Calculated properties

Calculations on LaAu2Al2 (space group I4/mmm) with DFT (r2SCAN) yield an interband part of Im ε(ω) at a photon energy of 3 eV of 11 and an interband part of Im ε(ω) at a photon energy of 5 eV of 7.3. With PBE+D3, we obtain for Cu3Au-type PtCu3 a formation energy per atom of -0.13 eV/atom. In the lab, it shows a formation enthalpy of -43.2 kJ/mol.